Calculated properties

- Ti3NiSi3 (C2/m): DFT-HSE06 theoretical energy gap 0.00 eV
- SiS2 (C222_1): DFT-r2SCAN theoretical energy gap 3.05 eV
- TlAgCd2Se4 (Cm): DFT-HSE06 theoretical energy gap 0.09 eV
- ordered BiTa1.5Nb1.5S6 (P321): DFT-HSE06 (remark: without spin-orbit coupling) theoretical energy gap 0.11 eV
- NaPH2 (C2/c), start: r²SCAN: GW (G₀W₀@r2SCAN) theoretical energy gap 4.15 eV
- C2H6N10O2 (P-1): evGW0@r2SCAN theoretical energy gap 6.35 eV
- MoRu6 (C2/m), (100) surface, 8.4 Å film: optB88-vdW theoretical energy gap 0.00 eV
- K2GeSiS4 (Pmn21): DFT-HSE06 theoretical energy gap 3.07 eV
- SrMgOTe (P3m1): DFT-r2SCAN theoretical energy gap 2.60 eV
- Hf4ZnGa3 (Pmm2): DFT-r2SCAN theoretical energy gap 0.00 eV
- (SbxBi1−x)2Se3 (x = 0.875) (Pnma), configurationally random alloy: DFT-HSE06 theoretical energy gap 1.45 eV
- C4H5BrClN3 (P-1): HSE06+D3 theoretical energy gap 3.52 eV
- Ca2Pd4GeAs3 (P-4m2): DFT-r2SCAN theoretical energy gap 0.00 eV
- NaSi3Ge3 (Cmc2_1): HSE03 theoretical energy gap 0.00 eV
- ZrSi2C3 (Imm2), +3% uniaxial strain along [010]: DFT-HSE06 theoretical energy gap 1.01 eV
- K3CmAs2S8 (C2/c): r2SCAN+rVV10 theoretical energy gap 1.95 eV
- AgGaMo2O8 (C2/c): an optimally tuned hybrid with spin-orbit coupling theoretical energy gap 3.21 eV
- Cs2PdS2 (Immm): CAM-B3LYP theoretical energy gap 5.38 eV
- ordered InAs0.8Sb0.2 (R3m), at a pressure of 1.5 GPa: DFT-r2SCAN theoretical energy gap 0.00 eV
- (100) NaAuSe2 surface (P2_1/c), 13.6 Å slab: DFT-HSE06 theoretical energy gap 1.71 eV
- NbAsP (P4/nmm): HSE03 theoretical energy gap 0.00 eV
- TaSe2 (R-3m), [1-100]–[11-20] shear strain: +2.25%: HSEsol+SOC theoretical energy gap 0.00 eV; vs experimental value: unstrained TaSe2 (P63/mmc): band gap = 0 eV (a metal, no gap)
- stannite-type Cu2ZnSnS4, uniaxially strained by +2.25% along [100], zero transverse strain: r2SCANh theoretical energy gap 0.97 eV
- Sn3PtS7Te (R3m), +2% [0001] uniaxial strain: HLE17 theoretical energy gap 0.89 eV
- Sr2AsF (R-3m): DFT-PBEsol theoretical energy gap 1.05 eV
- Cu4VO4 (C2/m): r2SCAN+U theoretical energy gap 0.00 eV
- NdPmBr3 (C2/m): DFT-HSE06 (remark: 4f levels left out) theoretical energy gap 0.95 eV
- BaLaAgSe2S (Cmcm): GW (G₀W₀@r2SCAN) theoretical energy gap 2.63 eV
- SmGeO (R-3m): DD-r2SCANH (remark: 4f levels left out) theoretical energy gap 1.42 eV
- GeGa2S4 (C2/m): vdW-DF-cx theoretical energy gap 0.00 eV
- Cs4HfS4 (I-42m): DFT-HSE06 theoretical energy gap 4.04 eV
- SnGeS3 (P2_1/c): GW (G₀W₀@r2SCAN) theoretical energy gap 2.54 eV; vs experimental value: band gap = 2.23 eV